Simulation summary

* rock salt ScAs, +1% biaxial strain in the (001) plane: PBE calculated E_gap 0.00 eV; vs experimental value: unstrained ScAs (Fm-3m): band gap = 0 eV (metallic, no gap)
* NaAl3Sb2Se2 in P-4m2: HSE06 calculated E_gap 1.51 eV